Calculated properties

PbxMg1−xSe (x = 0.111) in Fm-3m, #225, random alloy by r2SCAN+rVV10 → mean atomic volume 21.4 Å^3/atom
CoSn2 in I4/mcm by r2SCAN → minimum Co–Sn interatomic distance 2.72 Å
Ba2CuGe6Ni in Amm2, #38, at a pressure of 8 GPa by HSE06 → average DOS within approximately ±0.2 eV of the Fermi level 0.254 states/eV per atom
B4Ir3La2Ru2 in Fmmm, #69 by r2SCAN → Bader partial charge averaged over La sites 1.57 e, Bader partial charge averaged over Ru sites -0.18 e, Bader partial charge averaged over Ir sites -0.81 e, Bader partial charge averaged over B sites -0.09 e
2H-MoS2 in P63/mmc by HSE06 → optical permittivity ε_opt 11.3, index of refraction 3.36, linear birefringence 1.452, sub-gap reflectivity R 0.293, electronic polarizability 10.0 Å³ per formula unit [lab value: electronic permittivity = 15.2 (2H, in the basal plane, 298 K, Lorentz oscillator reflectance fit), refractive index = 4.7 (hexagonal, at 589 nm, single value for anisotropic crystal), size of the birefringence = 1.34 (layered, uniaxial, at 1550 nm, optically negative, spectroscopic ellipsometry)]
Tl3BrCl2 in Immm by r2SCAN+rVV10 → energy separation between the two highest valence bands 0.62 eV
La(HCO2)3 in R3m, #160 by r2SCAN → energy separation between the two highest valence bands 0.00 eV
ZnO/Mg0.125Cd0.0625Zn0.8125O heterojunction, pseudomorphic on ZnO(0001) by HSE06 with spin–orbit coupling (remark: this method failed a lab check: barrier for holes) → valence-band edge of ZnO above that of Mg0.125Cd0.0625Zn0.8125O 0.0617 eV
C14H13N3O3 in Cc by HSE06 → calculated E_g^dir 2.67 eV, calculated band gap in the presence of spin-orbit coupling 2.64 eV
Bi3O4F in P2/c by r2SCAN → Pugh's ratio B/G 2.16, longitudinal sound velocity 2.58 km/s, transverse speed of sound 1.38 km/s, mean sound velocity v_m 1.54 km/s, θ_D 175 K, minimum lattice thermal conductivity 0.43 W/mK
Cu3F5O in P21, #4 by r2SCAN → electronic density of states at the Fermi level N(E_F) 0.13 per eV per atom
Sn5Te6 in R-3m, #166 by optB86b-vdW → formation enthalpy -0.26 eV/atom
Al8Fe3Mg9O48Si12 in P1, #1 by r2SCAN+U → separation of the two highest valence bands in the VBM spin channel 0.00 eV, energy distance to the opposite-spin VBM 0.02 eV
Ag2Mg8Ru in Immm, #71 by r2SCAN → avg. Bader vol. (Mg) 7.7 Å3, avg. Bader vol. (Ru) 59.2 Å3, avg. Bader vol. (Ag) 45.0 Å3
GePdS2Se in C2/m, #12 by r2SCAN with spin–orbit coupling (remark: The undoped crystal's own electrons and holes change the coefficient by 10 μV/K or more up to 10¹⁸ per cm³ at 900 K, and the second set's often at heavier doping and lower temperature too. Those values hang on the gap, and on giving electrons and holes the same relaxation time. r2SCAN usually makes a gap too narrow) → electrical conductivity per relaxation time σ/τ of the undoped material in its most conductive direction at 600 K 4.9e-05 ×10¹⁸ per Ω m s, electrical conductivity per relaxation time σ/τ of the undoped material in its most conductive direction at 900 K 0.0060 ×10¹⁸ per Ω m s, second-highest principal conductivity over scattering time at 600 K without doping 3.9e-05 ×10¹⁸ per Ω m s, second-highest principal conductivity over scattering time at 900 K without doping 0.0040 ×10¹⁸ per Ω m s
PSbSc2 in P63/mmc, #194 by r2SCAN → Sb quadrupolar coupling constant C_Q (absolute value) 68.5 MHz, highest nuclear quadrupole resonance frequency of antimony 20.6 MHz, electric field gradient V_zz at P 0.07 ×10²¹ V/m², η of the EFG at P 0.00
AlN2STi4 in P-6m2, #187 by PBEsol → mean atomic volume 12.4 Å^3/atom
La2Rh4Sn3 in Cmce, #64 by r2SCAN → electric field gradient V_zz at La -7.23 ×10²¹ V/m², η of the EFG at La 0.20, La quadrupolar coupling constant C_Q (absolute value) 36.0 MHz, highest nuclear quadrupole resonance frequency of lanthanum 7.69 MHz
As2Cs3Na2Rb in P3m1, #156, in the unit cell of Cs3RbNa2P2 by HSE06 (remark: doubtful: it relaxed to a cell whose proportions differ from the given one's by over 8%) → min. optical phonon freq. at Γ (imag. as negative) 17.67 cm⁻¹
LaAuAs in P3m1 by PBEsol → formation enthalpy -1.00 eV/atom
Rh5W3 in Amm2, #38, V_Rh (q = 0) center (site 3 of 3), 32 atoms/cell by r2SCAN → mean outward relaxation of the nearest neighbours around the defect -0.030 Å, maximum host-atom displacement 0.086 Å
BeF6Li4 in P-1, #2 by r2SCAN → magnetization M 0.00 μB/atom
Ag4Cl3F2 in C2/c, #15 by HSE06 → calculated VBM–CBM gap 0.00 eV
Sc2Pd9Pt in P4/mmm by r2SCAN → real part ε_1 of the complex permittivity for 633 nm light 3.7, imaginary part of the relative permittivity at 633 nm 17
In2LaPt in Cmcm, #63 by r2SCAN → minimum Pt–In interatomic distance 2.80 Å, minimum La–Pt interatomic distance 3.11 Å
DySe2Tl in R-3m, #166, Tl_i center, at the allowed chemical potentials that minimize its formation energy by r2SCAN+rVV10 with HSE06 band edges → energy of formation for net charge +1 with the electron chemical potential at the VBM 1.29 eV, energy of formation for net charge 0 with the electron chemical potential at the VBM 2.26 eV, energy of formation for net charge -1 with the electron chemical potential at the VBM 3.79 eV
H7K2O9P3 in P-1, #2, (010)-oriented surface, top layer H, then KH by r2SCAN → directionally averaged tensile surface stress -0.1 N/m
ruarsite (RuAsS) in P21/c by r2SCAN → Bader partial charge averaged over Ru sites 0.37 e, Bader partial charge averaged over As sites 0.15 e, Bader partial charge averaged over S sites -0.52 e
FrTlPb in Cm by r2SCAN → calculated VBM–CBM gap 0.00 eV
Br8HgSn3Tl2 in R3m, #160 by r2SCAN+rVV10 → formation enthalpy -0.69 eV/atom
non-crystalline Se43As33S24 by r2SCAN+rVV10 (remark: a learned potential made the glass) → harmonic phonon specific heat at 500 K 0.366 J g⁻¹ K⁻¹, harmonic phonon specific heat at 600 K 0.369 J g⁻¹ K⁻¹
Al8Fe4Th in I4/mmm, #139 by r2SCAN → C11 269 GPa, C12 45.6 GPa, C13 37.9 GPa, C33 278 GPa, C44 66.3 GPa, C66 79.7 GPa